{"compound": "Hg2SiO3(CO3)", "space_group": "Pmc21", "method": "r2SCAN", "computed bandgap [eV]": 2.28}
{"compound": "CdCl2", "space_group": "R-3m", "system": "under uniaxial strain of +2.4% in the [11-20] direction, other dimensions fixed", "method": "PBE+D4", "computed bandgap [eV]": 3.17, "measured": "unstrained CdCl2 (R-3m): band gap 6.4 eV (single crystal, near-normal-incidence reflectance)"}
{"compound": "wurtzite ZnO", "space_group": "P63mc", "system": "+3.6% biaxial strain in the (0001) plane", "method": "GLLB-SC", "computed bandgap [eV]": 2.36, "measured": "unstrained ZnO (wurtzite, P63mc): band gap 3.2 eV"}
{"compound": "AlBP2", "space_group": "R3m", "system": "-1.5% biaxial strain in the (11-20) plane, other dimensions held", "method": "PBE0@PBE", "computed bandgap [eV]": 1.65}
{"compound": "HfTi3CN3", "space_group": "R3m", "method": "r2SCAN", "computed bandgap [eV]": 0.00}
{"compound": "L12 Pt3Sn", "space_group": "Pm-3m", "system": "+2% biaxial strain in the (001) plane", "method": "PBE", "computed bandgap [eV]": 0.00}
{"compound": "ordered Sn0.25Si0.75", "space_group": "P3m1", "method": "rSCAN", "computed bandgap [eV]": 0.15}
{"compound": "GaSbO4", "space_group": "P21/c", "method": "HSE06", "computed bandgap [eV]": 3.16}
{"compound": "CoRbO3", "space_group": "P63/mmc", "method": "r2SCAN", "computed bandgap [eV]": 0.00}
{"compound": "Ce2Ba3O7", "space_group": "Cmc21", "method": "HSE06", "computed bandgap [eV]": 4.12}
{"compound": "PbBaCl4", "space_group": "Pmc21", "method": "HSE06", "computed bandgap [eV]": 4.71}
{"compound": "MoPt2-type Ni2V(001) surface", "system": "3.8 Å slab", "method": "PW91", "computed bandgap [eV]": 0.00}